Laboratory data

- FeH9C5Br4N2 (P21, 42 atoms per cell, 298 K, diffraction): volume of the conventional unit cell (measured) 655 Å³, or 15.59 Å³ per atom